| formula | symmetry | case | method | remark | result | experimental value |
|---|---|---|---|---|---|---|
| LiTiIrSn | F-43m | - | DFT (r2SCAN) | - | average volume per atom 15 A^3/atom | - |
| FrHgF4 | C2/c, monoclinic | - | DFT (r2SCAN) | - | calculated band gap 0.8 eV | - |
| RuPt2Cd | P4/mmm, tetragonal | - | PET-OMAD-S (machine-learned potential) | - | bulk elastic modulus 208 GPa | - |
| SrCaAgSn | F-43m, cubic | - | DFT (r2SCAN) | - | wavelength of the reflectance dip 550 nm; reflectance at the dip 44 % | - |
| ordered FeGa0.25Al0.75 | Pmmm, orthorhombic | - | DFT (r2SCAN) | - | mean Bader effective charge Q_B of Fe -0.65 e; mean Bader effective charge Q_B of Ga -0.70 e; mean Bader effective charge Q_B of Al 1.10 e | - |
| Ge | - | antimony-fluorine pair (Sb_Ge–F_i) | hybrid DFT (HSE06) | - | binding energy for Sb_Ge^• + F_i′ → (Sb_Ge–F_i)^× (positive means attraction) 0.41 eV | - |
| chalcopyrite CuAlSe2 | I-42d | +1.5% biaxial strain in the (100) plane | MACE-MPA-0 (machine-learned potential) | - | average volume per atom 23 A^3/atom | unstrained CuAlSe2 (I-42d): volume 21.54 Å³/atom (diffraction) |
| KVI3 | P6_3/mmc, hexagonal | - | B3LYP | not the ground state | average volume per atom 42 A^3/atom | - |
| FrCuO | Cmcm | - | r2SCAN+rVV10 | - | m_e*[001] 0.32 m_e; electron effective mass along the b axis 0.64 m_e; electron effective mass along the a axis 3.6 m_e | - |
| FeRhPt14 | Amm2, orthorhombic | - | DFT (r2SCAN) | - | site-resolved magnetic moment (Fe) 3.56 Bohr magnetons; site-resolved magnetic moment (Rh) 1.07 Bohr magnetons | - |
| Ba7Bi4O | C2/m, monoclinic | hole carriers | r2SCAN + SOC | The undoped crystal's own electrons and holes change the coefficient by 10 μV/K or more up to 10¹⁸ per cm³ at 600 K and up to 10¹⁹ at 900 K, and the second set's often at heavier doping and lower temperature too. Those values, of which some even have their sign reversed, hang on the gap, and on giving electrons and holes the same relaxation time. r2SCAN usually makes a gap too narrow. HSE06 gives these bands a gap of 1.09 eV | thermopower S with 1e+18 carriers/cm³ at 600 K 683 uV/K; thermopower S with 1e+19 carriers/cm³ at 600 K 495 uV/K; thermopower S with 1e+20 carriers/cm³ at 600 K 297 uV/K; thermopower S with 1e+21 carriers/cm³ at 600 K 93 uV/K | - |
| Cd3In2Br8 | C2/m | - | r2SCAN+rVV10 | - | energy above the convex hull 47 meV atom⁻¹; E_coh 2.53 eV per atom; ρ 4.67 g/cm^3 | - |
| Lu2Cu2O5 | Pna2_1, orthorhombic | - | DFT (r2SCAN) | - | spontaneous polarisation 0.3 μC/cm2; ferroelectric switching barrier (upper bound) 17.4 meV atom⁻¹; upper bound on the polar well depth 17.4 meV atom⁻¹; energy difference ΔE (non-polar reference minus polar structure) 17.4 meV atom⁻¹ | - |
| Zr2Se | P6_3/mmc, hexagonal | - | DFT (r2SCAN) | - | average volume per atom 22 A^3/atom | Zr2Se (Pnnm): volume 19.91 Å³/atom (diffraction) |
| Fm-3m Cu(111) on P63/m Si3N4(0001) | - | - | r2SCAN+rVV10 | - | shortest nearest-neighbor distance across the interface 2.00 Å; interface dipole potential -0.362 eV | - |
| CeMoO4Cl | Pc, monoclinic | - | r2SCAN+U | - | O 2p PDOS per atom integrated over occupied states 4.7; mean energy of the filled oxygen 2p states measured from the valence band edge -4.39 eV; Cl 3p PDOS per atom integrated over occupied states 5.5; mean energy of the filled chlorine 3p states measured from the valence band edge -3.05 eV | - |
| ScHf3Zr4N8 | R-3m, rhombohedral | - | DFT (r2SCAN) | - | heat of formation -2.0 eV per atom | - |
| MgTiRuIr | F-43m, cubic | (111)-plane biaxial strain: +2%, cell clamped out of plane | DFT-PBEsol | - | softest optical mode frequency at q = 0 (negative if unstable) 145.4 cm⁻¹ | - |
| Y3MgSn2 | Immm, orthorhombic | - | DFT (r2SCAN) | - | ρ 5.28 g/cm^3; decomposition energy (negative if stable) 35 meV atom⁻¹; E_coh 4.14 eV per atom; electronic density of states at the Fermi level N(E_F) 0.51 per eV per atom | - |
| Na3BS3 | C2/c | - | DFT (r2SCAN) | - | d_NN(B–S) 1.83 Å; d_NN(Na–S) 2.77 Å | - |
| FeAsO4 | Imma, orthorhombic | - | r2SCAN+U | - | hole eff. mass (c direction) 1.2 m_e; effective hole mass parallel to a 9.7 m_e; m_h* (∥ b) 20 m_e | - |
| BaZn3V2O8(OH)2 | R-3m, rhombohedral | substitutional molybdenum on the vanadium site | r2SCAN with HSE06 band edges | further charges may be stable; By its imaginary polar vibration the perfect crystal would distort at 0 K, and these numbers are for the undistorted form | ZPL (h⁺ capture at q = 0) 3.85 eV; relaxation energy E_rel (hole capture, initial charge 0) 1.15 eV; average phonon energy ⟨ħω⟩ for hole trapping at a defect of charge 0 89 meV; lower-bound Huang-Rhys factor for capture of a hole by the defect with charge 0 12.9; luminescence band maximum for radiative capture of a hole by the defect with charge 0 2.70 eV | - |
| Bi2O2Se | I4/mmm | - | revPBE | - | calculated band gap 0.4 eV | - |
| SrNiGa2 | Cmcm | - | DFT (r2SCAN) | - | shear modulus of elasticity 34.9 GPa; E 88.4 GPa; Poisson's ratio σ 0.27; ρ 5.91 g/cm^3; bulk modulus under hydrostatic loading 60.6 GPa; Ranganathan–Ostoja-Starzewski anisotropy index 0.63 | - |